| crystal | space group | system | theory | result | experimental value |
|---|---|---|---|---|---|
| beta-zirconium nitride chloride | - | 600 K | r2SCAN+rVV10 | phonon frequency at which cumulative κ_lat reaches 50% of the total 87 1/cm; phonon frequency at which cumulative κ_lat reaches 90% of the total 209 1/cm | - |
| Li3WO3F3 | R3 | - | r2SCAN | formation energy per atom -2.8 eV/atom | - |
| Mg2TaNb2O8 | P-1 | - | r2SCAN | E_coh 6.45 eV/atom; density ρ 6.18 g cm⁻³; atomisation energy per atom including spin-orbit effects 6.41 eV/atom | - |
| BaY2TiN4 | Cmcm | - | r2SCAN | energy above the convex hull 58 meV atom⁻¹; E_coh 5.95 eV/atom; density ρ 5.45 g cm⁻³ | - |
| Ga2Si | Pmna | - | r2SCAN | V/N 20 Å³ per atom | - |
| NaLiCa4Sb2O2(201) slab | P4/mmm | - | r2SCAN+rVV10 | surface energy per unit area 1.0 J/m² | - |
| rhombohedral samarium oxyfluoride | - | oxygen-on-fluorine antisite | r2SCAN with HSE06 band edges | full width at half maximum of the emission band at 300 K for electron capture at charge 0 0.67 eV | - |
| antifluorite magnesium stannide | - | r2SCAN-D4 optimized structure | r2SCAN | ε_∞ 15.0 | electronic permittivity = 16.4 (near-infrared refractive index) |
| RbNaZnBr4 | P21/m | - | r2SCAN+rVV10 shifted to the HSE06 gap | refractive index n along [010] at λ = 589 nm 1.76; refractive index along the a axis at 589 nm 1.77; n(589 nm, E ⊥ ab) 1.77 | - |
| Mg3Ru2In5 | Pmm2 | - | r2SCAN | total magnetic moment per atom 0.0 μB per atom | - |
| TaNbPd2 | P4mm | - | PET-MAD-S 1.6 (machine-learned potential) | minimum optical phonon frequency ω_min at the Γ point (imaginary modes negative) 126.4 1/cm | - |
| PdNiZnIn | F-43m | (110) surface, 4.3 Å film | r2SCAN | near-Fermi-level density of states (DOS, window half-width ≈ 0.2 eV) 0.496 states/eV per atom | - |